DFT results

Compound; Space group; System; measured; Method; Remark; Result
Cs3AgBr2; I4/mmm; -; -; r2SCAN; -; lowest zone-center optical phonon frequency (negative if imaginary) 18.26 cm⁻¹
C12H14ClN5O4; P-1; -; -; r²SCAN+rVV10; -; "main component V_zz of the EFG tensor at Cl 33.8 ×10²¹ V/m²; η of the EFG at Cl 0.17; Cl quadrupolar coupling magnitude 66.9 MHz; maximum chlorine nuclear quadrupole resonance (NQR) frequency 33.6 MHz"
Rb2 S4 Sb1 Y1; R-3m; -; -; G0W0 with spin-orbit coupling; -; theoretical E_g 1.8 eV
Cd1 Mg1 S2; P-4m2; -; -; r2SCAN; -; "vib. free energy (50 K) 38 meV atom⁻¹; vib. free energy (100 K) 35 meV atom⁻¹; vib. free energy (200 K) 17 meV atom⁻¹; vib. free energy (298 K) -10 meV atom⁻¹; vib. free energy (600 K) -134 meV atom⁻¹; vib. free energy (1000 K) -358 meV atom⁻¹"
C2H6MnO6P2; P-1; -; -; r²SCAN+rVV10 and HSE06; -; "ε_∞ 2.67; ionic part of the relative permittivity 2.75; optical index n 1.63; optical anisotropy Δn 0.059; below-bandgap Fresnel reflectance 0.058; electronic polarizability 13.7 Å³ per formula unit"
LaNi2(100) on ZnO(10-10); -; -; -; r²SCAN+rVV10 with HSE06 band edges; this method failed a lab check: a barrier's change between two metals on one substrate; "Φ_Bn -0.184 eV; Φ_Bp 2.71 eV"
Fe2 Ga1 Ni2; R-3m; -; -; r2SCAN; -; "ε_1 at 633 nm -3.4; ε_2 at 633 nm 18"
Mn1 Na6 Te4; P63mc; -; -; r²SCAN+rVV10; -; "one-dimensional r.m.s. amplitude of vibration of sodium atoms at 0 K 0.080 angstrom; one-dimensional r.m.s. amplitude of vibration of manganese atoms at 0 K 0.052 angstrom; one-dimensional r.m.s. amplitude of vibration of tellurium atoms at 0 K 0.047 angstrom"
Hg1 Ru2 Y3; P4/mmm; -; -; r2SCAN; -; "minimum Y–Ru interatomic distance 2.91 angstrom; minimum Y–Hg interatomic distance 3.23 angstrom"
C12H14N4O2; P21/c; -; -; r²SCAN+rVV10; -; "average Bader charge of C 0.52 e; average Bader charge of H 0.09 e; average Bader charge of O -1.22 e; average Bader charge of N -1.28 e"
Li2HfO3; C2/c; Cl on O's site, site 8f at 0.23 0.42 0.51, in the growth that favours it most; -; r²SCAN with HSE06 band edges; -; ΔH_f (E_F = E_VBM + E_g/2) 0.29 eV
Mg5TaO6; C2/m; -; -; vdW-DF2; doubtful: a missing or small moment may come from starting with too little spin, or none; ΔH_f -2.6 eV/atom
Y6Ru5Cu; Cmmm; -; -; r2SCAN; -; "reflectance (λ = 450 nm) 40 %; reflectance (λ = 550 nm) 47 %; reflectance (λ = 633 nm) 52 %; reflectance (λ = 650 nm) 53 %"
Cu1 F1 S1 Sr1; P4/nmm; -; -; r²SCAN with HSE06 band edges; -; "p-type pinning energy E_pin(p) − E_VBM -0.71 eV; n-type Fermi-level limit below the conduction band edge 1.87 eV"
Ca2 Ga3 Ge1 Pd4; P-4m2; -; -; r2SCAN; -; "energy width ΔE of the hyperbolic window 0.00 eV; mean imaginary dielectric constant ε₂ due to interband transitions at wavelengths of 800 to 2500 nm 45"
CaLaFeVO6; Pc; -; -; r²SCAN+U; -; "La quadrupolar coupling magnitude 46.8 MHz; maximum lanthanum nuclear quadrupole resonance (NQR) frequency 9.16 MHz; main component V_zz of the EFG tensor at Fe 2.56 ×10²¹ V/m²; η of the EFG at Fe 0.13; main component V_zz of the EFG tensor at V 5.20 ×10²¹ V/m²; η of the EFG at V 0.12"
Ge2 Ni2 Y1; I4/mmm; -; -; r2SCAN; -; "ε_1 at 633 nm 0.30; ε_2 at 633 nm 9.6"
Mg1 Sb2 Sn2; Cmc21; -; -; PBEsol; -; lowest zone-center optical phonon frequency (negative if imaginary) 32.34 cm⁻¹
Zr2OS; P63/mmc; -; -; HSE06; doubtful: it includes the strain energy of another functional's geometry; ΔH_f -2.0 eV/atom
BaCaSn; P-62m; -; -; r2SCAN; -; Fermi-level density of states 0.013 per eV per atom
glassy silicon-carbon (47 at.% Si and 53 at.% C, 2.406 g/cc); -; -; -; r²SCAN+rVV10; "a learned potential made the glass; the glass is under strong stress; this method failed its lab check; its conductivities tend to be low"; "κ_AF at 300 K 1.12 W m⁻¹ K⁻¹; α(300 K) 0.594 mm²/s"
glassy Te0.8Ge0.14Sb0.06; -; -; -; r²SCAN with HSE06's shift; "a learned potential made the glass; this method failed a lab check: Tauc gap, between like materials"; theoretical optical band gap (Tauc) 0.608 eV
AgAuSn; R-3m; -; -; PBEsol; without LO-TO splitting; top zone-centre optical mode 180 cm⁻¹
Cu2 La4 O1; I4/mmm; -; -; r2SCAN; -; "number of electrons in occupied 2p states per O atom 4.7; centroid of the occupied O 2p PDOS (E_F = 0) -5.07 eV"
TlSe-type thallium indium selenide; -; -; C11 42.11 GPa (single crystal, ultrasonic pulse-echo overlap), C12 12.59 GPa (single crystal, ultrasonic pulse-echo overlap), C13 8.93 GPa (single crystal, ultrasonic pulse-echo overlap); rVV10; -; "G (polycrystalline average) 13.4 GPa; Young's modulus (isotropic average) 35.0 GPa; isotropic Poisson's ratio 0.302; second-order elastic constant C11 44.1 GPa; second-order elastic constant C12 19.2 GPa; second-order elastic constant C13 17.6 GPa"
Ca1 H5 Sc1; C2/c; -; -; r2SCAN; -; ΔH_f -0.6 eV/atom
FeTaTe2; P21/c; -; -; r²SCAN+rVV10; -; "interlayer slip barrier per unit area 4.34 meV/Å^2; sliding energy barrier (higher value if there are two interlayer gaps) 4.34 meV/Å^2"
Cu2S; Cmcm; -; Cu2S (chalcocite, P21/c): formation enthalpy -80 kJ/mol, or -0.276 eV/atom (298 K); r2SCAN; -; ΔH_f -0.2 eV/atom
TaVRh2; P4/mmm; -; -; r2SCAN; -; "abs. cross section per particle volume (small sphere in water, 400–700 nm) 9.5 μm²/μm³; abs. cross section per particle volume (small sphere in water, 700–1350 nm) 4.2 μm²/μm³"
F6 Ni1 V1; R-3; -; -; r²SCAN+U; -; average volume per atom 12 Å³/atom
In5 Sn3; P4/mmm; -; -; SOGGA11; -; density of states within about 0.4 eV of the Fermi energy 0.476 states/eV per atom
La2PtSn2; C2/m; -; -; r2SCAN; -; "reflectance (λ = 450 nm) 47 %; reflectance (λ = 550 nm) 49 %; reflectance (λ = 633 nm) 50 %; reflectance (λ = 650 nm) 50 %"